Experimental results

## GeV4Se8 (cubic, F-43m, 52 atoms per cell)
Measured results
unit cell volume: 1042 Å³

## Si3Bi4O12 (I-43d, Z = 4, diffraction)
Measured results
unit cell volume: 1084 Å³

## ZrSe2 (C6, P-3m1, 3 atoms per cell, Zr-rich Zr1+xSe2, x 0.05 to 0.08)
Measured results
unit cell volume: 75.3 Å³

## IrY (Pm-3m, 2 atoms per cell)
Measured results
unit cell volume: 39.3 Å³

## La4CdNi (F-43m, 96 atoms per cell, Guinier powder X-ray diffraction)
Measured results
unit cell volume: 2908 Å³

## Fe21Mo2C6 (Cr23C6 type, Fm-3m, 116 atoms per cell)
Measured results
unit cell volume: 1201 Å³

## HgS (α (cinnabar), P3121, Z = 3)
Measured results
unit cell volume: 141 Å³

## MnTi2O4 (spinel, Fd-3m, 56 atoms per cell, powder)
Measured results
unit cell volume: 636.1 Å³